DFT results

Q: What does r²SCAN+rVV10 give for K$_{2}$In$_{3}$Br$_{8}$ (space group C2/m, #12)?
A: The E_above_hull is 61 meV atom⁻¹, the cohesive energy per atom is 2.88 eV/atom, the density of states at the Fermi energy is 0.18 per eV per atom, the band-structure Sommerfeld coefficient γ$_{band}$ is 5.6 mJ/(mol K²) and the mass per unit volume is 4.19 g/cm³.

Q: What does r2SCAN give for the dysprosium ruthenium boride DyRu3B2 (space group No. 191)?
A: The E_above_hull is 0.0 meV atom⁻¹, the density of states at the Fermi energy is 0.59 per eV per atom, the band-structure Sommerfeld coefficient γ$_{band}$ is 8.40 mJ/(mol K²) and the mass per unit volume is 10.36 g/cm³.

Q: What does r2SCAN give for CaPt$_{2}$AlSi (space group P4/nmm, #129)?
A: The E_above_hull is 1 meV atom⁻¹, the cohesive energy per atom is 5.43 eV/atom, the density of states at the Fermi energy is 0.53 per eV per atom, the band-structure Sommerfeld coefficient γ$_{band}$ is 6.20 mJ/(mol K²), the mass per unit volume is 9.00 g/cm³ and the DFT+SOC formation energy is -1.070 eV/atom.

Task: estimate the r2SCAN result for CoPd$_{3}$ (space group Pmm2, #25).
Answer: E_above_hull 61 meV atom⁻¹, cohesive energy per atom 4.22 eV/atom, density of states at the Fermi energy 0.94 per eV per atom, band-structure Sommerfeld coefficient γ$_{band}$ 8.88 mJ/(mol K²) and mass per unit volume 10.99 g/cm³

Task: estimate the r2SCAN result for Mg2Pd3Zn3 (space group Pmmm).
Answer: E_above_hull 55 meV atom⁻¹, cohesive energy per atom 3.03 eV/atom, density of states at the Fermi energy 0.32 per eV per atom, band-structure Sommerfeld coefficient γ$_{band}$ 6.08 mJ/(mol K²) and mass per unit volume 7.86 g/cm³

Q: What does r2SCAN give for BaNiAl$_{6}$ (space group P4/mmm, #123)?
A: The E_above_hull is 68 meV atom⁻¹, the cohesive energy per atom is 3.84 eV/atom, the density of states at the Fermi energy is 0.26 per eV per atom, the band-structure Sommerfeld coefficient γ$_{band}$ is 4.96 mJ/(mol K²) and the mass per unit volume is 3.75 g/cm³.

Q: What does r²SCAN+U give for La2FeO5 (space group Pnma)?
A: The E_above_hull is 82 meV atom⁻¹, the density of states at the Fermi energy is 0.09 per eV per atom, the band-structure Sommerfeld coefficient γ$_{band}$ is 1.68 mJ/(mol K²) and the mass per unit volume is 5.66 g/cm³.

Q: What does r2SCAN give for Fe$_{4}$Rh$_{5}$Ir$_{4}$ (space group I4/m, #87)?
A: The E_above_hull is 63 meV atom⁻¹, the cohesive energy per atom is 5.81 eV/atom, the density of states at the Fermi energy is 0.91 per eV per atom, the band-structure Sommerfeld coefficient γ$_{band}$ is 27.8 mJ/(mol K²), the mass per unit volume is 14.22 g/cm³ and the DFT+SOC formation energy is -0.094 eV/atom.

Task: estimate the r²SCAN+rVV10 result for tetradymite-type Hf2PTe2 (space group R-3m).
Answer: E_above_hull 0.0 meV atom⁻¹, cohesive energy per atom 5.56 eV/atom, density of states at the Fermi energy 0.29 per eV per atom, band-structure Sommerfeld coefficient γ$_{band}$ 3.40 mJ/(mol K²), mass per unit volume 8.64 g/cm³ and DFT+SOC formation energy -1.174 eV/atom

Q: What does r2SCAN give for Rh3VS4 (space group P-43m)?
A: The E_above_hull is 148 meV atom⁻¹, the cohesive energy per atom is 4.73 eV/atom, the density of states at the Fermi energy is 0.33 per eV per atom, the band-structure Sommerfeld coefficient γ$_{band}$ is 6.24 mJ/(mol K²) and the mass per unit volume is 4.97 g/cm³.

Q: What does r2SCAN give for LaIr2Ga2 (space group I4/mmm)?
A: The E_above_hull is 0.0 meV atom⁻¹, the cohesive energy per atom is 5.59 eV/atom, the density of states at the Fermi energy is 0.41 per eV per atom, the band-structure Sommerfeld coefficient γ$_{band}$ is 4.85 mJ/(mol K²), the mass per unit volume is 11.69 g/cm³ and the DFT+SOC formation energy is -0.804 eV/atom.

Task: estimate the r2SCAN result for La$_{2}$Cu$_{4}$Zn$_{3}$In (space group P-4m2, #115).
Answer: E_above_hull 72 meV atom⁻¹, cohesive energy per atom 3.29 eV/atom, density of states at the Fermi energy 0.60 per eV per atom, band-structure Sommerfeld coefficient γ$_{band}$ 14.1 mJ/(mol K²) and mass per unit volume 7.37 g/cm³

Q: What does r2SCAN give for MnPd$_{5}$P (space group P4/mmm, #123)?
A: The E_above_hull is 0.0 meV atom⁻¹, the cohesive energy per atom is 4.40 eV/atom, the density of states at the Fermi energy is 0.25 per eV per atom, the band-structure Sommerfeld coefficient γ$_{band}$ is 4.06 mJ/(mol K²) and the mass per unit volume is 9.83 g/cm³.

Q: What does r²SCAN+rVV10 give for Bi$_{3}$Se$_{4}$ (space group R-3m, #166)?
A: The E_above_hull is 76 meV atom⁻¹, the cohesive energy per atom is 2.98 eV/atom, the density of states at the Fermi energy is 0.37 per eV per atom, the band-structure Sommerfeld coefficient γ$_{band}$ is 6.16 mJ/(mol K²), the mass per unit volume is 7.69 g/cm³ and the DFT+SOC formation energy is -0.289 eV/atom.
When it is measured, the formation enthalpy is -204.5 kJ/mol (powder, 298 K, EMF of concentration cells).

Task: estimate the r2SCAN result for V$_{4}$FeRh (space group P4/mmm, #123).
Answer: E_above_hull 71 meV atom⁻¹, cohesive energy per atom 5.01 eV/atom, density of states at the Fermi energy 0.76 per eV per atom, band-structure Sommerfeld coefficient γ$_{band}$ 10.74 mJ/(mol K²) and mass per unit volume 7.60 g/cm³

Task: estimate the r²SCAN+rVV10 result for La$_{4}$ZrAs$_{5}$ (space group I4, #79).
Answer: E_above_hull 56 meV atom⁻¹, cohesive energy per atom 5.50 eV/atom, density of states at the Fermi energy 0.24 per eV per atom, band-structure Sommerfeld coefficient γ$_{band}$ 5.7 mJ/(mol K²) and mass per unit volume 6.24 g/cm³

Q: What does r2SCAN give for Ca$_{2}$In$_{6}$Ga (space group Cmmm, #65)?
A: The E_above_hull is 132 meV atom⁻¹, the cohesive energy per atom is 2.65 eV/atom, the density of states at the Fermi energy is 0.45 per eV per atom, the band-structure Sommerfeld coefficient γ$_{band}$ is 9.54 mJ/(mol K²) and the mass per unit volume is 5.94 g/cm³.

Q: What does r2SCAN give for Sc$_{5}$MgAl$_{3}$ (space group P6$_{3}$/mcm, #193)?
A: The E_above_hull is 13 meV atom⁻¹, the cohesive energy per atom is 3.98 eV/atom, the density of states at the Fermi energy is 0.71 per eV per atom, the band-structure Sommerfeld coefficient γ$_{band}$ is 15.03 mJ/(mol K²) and the mass per unit volume is 2.91 g/cm³.

Q: What does r2SCAN give for TmPd2Si2 (space group I4/mmm)?
A: The E_above_hull is 0.0 meV atom⁻¹, the density of states at the Fermi energy is 0.42 per eV per atom, the band-structure Sommerfeld coefficient γ$_{band}$ is 4.95 mJ/(mol K²) and the mass per unit volume is 8.75 g/cm³.

Q: What does r²SCAN+rVV10 give for Y$_{3}$InTe (space group P2$_{1}$/m, #11)?
A: The E_above_hull is 93 meV atom⁻¹, the cohesive energy per atom is 4.49 eV/atom, the density of states at the Fermi energy is 0.55 per eV per atom, the band-structure Sommerfeld coefficient γ$_{band}$ is 6.45 mJ/(mol K²), the mass per unit volume is 5.75 g/cm³ and the DFT+SOC formation energy is -0.854 eV/atom.

Q: What does r2SCAN give for Y$_{9}$Al$_{3}$O$_{2}$ (space group P-3m1, #164)?
A: The E_above_hull is 49 meV atom⁻¹, the cohesive energy per atom is 4.91 eV/atom, the density of states at the Fermi energy is 0.62 per eV per atom, the band-structure Sommerfeld coefficient γ$_{band}$ is 20.4 mJ/(mol K²) and the mass per unit volume is 4.67 g/cm³.

Task: estimate the r2SCAN result for Ti$_{3}$Co$_{4}$Ge$_{4}$ (space group Immm, #71).
Answer: E_above_hull 53 meV atom⁻¹, cohesive energy per atom 4.85 eV/atom, density of states at the Fermi energy 0.43 per eV per atom, band-structure Sommerfeld coefficient γ$_{band}$ 11.1 mJ/(mol K²) and mass per unit volume 7.39 g/cm³

Task: estimate the r²SCAN+rVV10 result for Y$_{2}$ScTe (space group Amm2, #38).
Answer: E_above_hull 87 meV atom⁻¹, cohesive energy per atom 4.57 eV/atom, density of states at the Fermi energy 0.41 per eV per atom, band-structure Sommerfeld coefficient γ$_{band}$ 3.92 mJ/(mol K²), mass per unit volume 5.32 g/cm³ and DFT+SOC formation energy -0.712 eV/atom

Q: What does r2SCAN give for FePd$_{5}$P (space group P4/mmm, #123)?
A: The E_above_hull is 0.0 meV atom⁻¹, the cohesive energy per atom is 4.46 eV/atom, the density of states at the Fermi energy is 0.26 per eV per atom, the band-structure Sommerfeld coefficient γ$_{band}$ is 4.27 mJ/(mol K²) and the mass per unit volume is 10.01 g/cm³.